NiSi2 [Fm-3m]; r²SCAN; plasma frequency ωp: 5.4 eV; rms Fermi velocity √⟨v_F²⟩: 0.73 ×10⁶ m/s; Allen–Dynes logarithmically averaged phonon energy: 20 meV; λ-weighted rms phonon frequency √⟨ω²⟩: 28 meV; λ⟨(ħω)²⟩: 210 meV²; phonon energy at which the cumulative electron-phonon coupling λ(ω) reaches half its total: 20 meV [lab value: plasma energy 4.6 eV (Drude fit to optical constants)]
orthorhombic PtGe; PBEsol + spin-orbit coupling; plasma frequency ωp: 4.1 eV; rms Fermi velocity √⟨v_F²⟩: 0.63 ×10⁶ m/s; Allen–Dynes logarithmically averaged phonon energy: 11 meV; λ-weighted rms phonon frequency √⟨ω²⟩: 13 meV; λ⟨(ħω)²⟩: 62 meV²; phonon energy at which the cumulative electron-phonon coupling λ(ω) reaches half its total: 10 meV
CuAl2-type NiTa2; r²SCAN; plasma frequency along the a axis: 3.8 eV; ωp (E ∥ c): 4.4 eV
Tc2Th [P63/mmc, no. 194]; r²SCAN; plasma frequency ωp: 3.8 eV; rms Fermi velocity √⟨v_F²⟩: 0.38 ×10⁶ m/s; total DOS at the Fermi level (both spins): 0.70 per eV per atom; electron-phonon coupling parameter λep: 0.73; electron-phonon coupling parameter for transport: 0.75; phonon energy at which the cumulative transport electron-phonon coupling reaches half its total: 9.2 meV
VSiAs [P4/nmm, no. 129]; r²SCAN; plasma frequency along the a axis: 2.0 eV; ωp (E ∥ c): 1.8 eV
LuNiAl [P-62m]; r²SCAN; plasma frequency ωp: 4.4 eV; rms Fermi velocity √⟨v_F²⟩: 0.46 ×10⁶ m/s; total DOS at the Fermi level (both spins): 0.62 per eV per atom; electron-phonon coupling parameter λep: 0.41; electron-phonon coupling parameter for transport: 0.46; phonon energy at which the cumulative transport electron-phonon coupling reaches half its total: 13 meV
Hf2RhN2 [I4/mmm, no. 139]; r²SCAN; plasma frequency ωp: 5.3 eV; rms Fermi velocity √⟨v_F²⟩: 0.71 ×10⁶ m/s; total DOS at the Fermi level (both spins): 0.26 per eV per atom; electron-phonon coupling parameter λep: 0.35; electron-phonon coupling parameter for transport: 0.46; phonon energy at which the cumulative transport electron-phonon coupling reaches half its total: 18 meV
InIr2Sc [P4/mmm, no. 123]; PBEsol + spin-orbit coupling; plasma frequency ωp: 2.9 eV; rms Fermi velocity √⟨v_F²⟩: 0.53 ×10⁶ m/s; Allen–Dynes logarithmically averaged phonon energy: 13 meV; λ-weighted rms phonon frequency √⟨ω²⟩: 17 meV; λ⟨(ħω)²⟩: 28 meV²; phonon energy at which the cumulative electron-phonon coupling λ(ω) reaches half its total: 13 meV
Hf4CN3 [Pm-3m, no. 221]; PBEsol + spin-orbit coupling; plasma frequency ωp: 7.4 eV; rms Fermi velocity √⟨v_F²⟩: 0.96 ×10⁶ m/s; Allen–Dynes logarithmically averaged phonon energy: 29 meV; λ-weighted rms phonon frequency √⟨ω²⟩: 43 meV; λ⟨(ħω)²⟩: 1000 meV²; phonon energy at which the cumulative electron-phonon coupling λ(ω) reaches half its total: 21 meV
Ni6YSi4 [P-6m2, no. 187]; r²SCAN; plasma frequency along the a axis: 3.1 eV; ωp (E ∥ c): 4.2 eV
IrLaAs [I41md, no. 109]; r²SCAN; plasma frequency ωp: 3.1 eV; rms Fermi velocity √⟨v_F²⟩: 0.40 ×10⁶ m/s; total DOS at the Fermi level (both spins): 0.49 per eV per atom; electron-phonon coupling parameter λep: 0.79; electron-phonon coupling parameter for transport: 0.89; phonon energy at which the cumulative transport electron-phonon coupling reaches half its total: 9.3 meV [lab value: electron–phonon coupling constant 0.58 (by McMillan's formula, review quoting the group's 2014 measurements)]
Pt2Te [P63/mmc]; PBEsol + spin-orbit coupling; plasma frequency along the a axis: 5.2 eV; ωp (E ∥ c): 5.7 eV
Ba2Sb [I4/mmm]; r²SCAN; plasma frequency ωp: 1.9 eV; rms Fermi velocity √⟨v_F²⟩: 0.38 ×10⁶ m/s; Allen–Dynes logarithmically averaged phonon energy: 6.2 meV; λ-weighted rms phonon frequency √⟨ω²⟩: 7.1 meV; λ⟨(ħω)²⟩: 18 meV²; phonon energy at which the cumulative electron-phonon coupling λ(ω) reaches half its total: 5.4 meV
Sc6SiS5 [C2/m, no. 12]; r²SCAN; plasma frequency ωp: 4.6 eV; rms Fermi velocity √⟨v_F²⟩: 0.58 ×10⁶ m/s; total DOS at the Fermi level (both spins): 0.45 per eV per atom; electron-phonon coupling parameter λep: 0.39; electron-phonon coupling parameter for transport: 0.48; phonon energy at which the cumulative transport electron-phonon coupling reaches half its total: 22 meV
Zr3SiC [Cmcm, no. 63]; r²SCAN; plasma frequency along the a axis: 5.1 eV; ωp (E ∥ b): 3.0 eV; ωp (E ∥ c): 3.0 eV
NiAs-type IrSb; r²SCAN; plasma frequency along the a axis: 6.8 eV; ωp (E ∥ c): 6.5 eV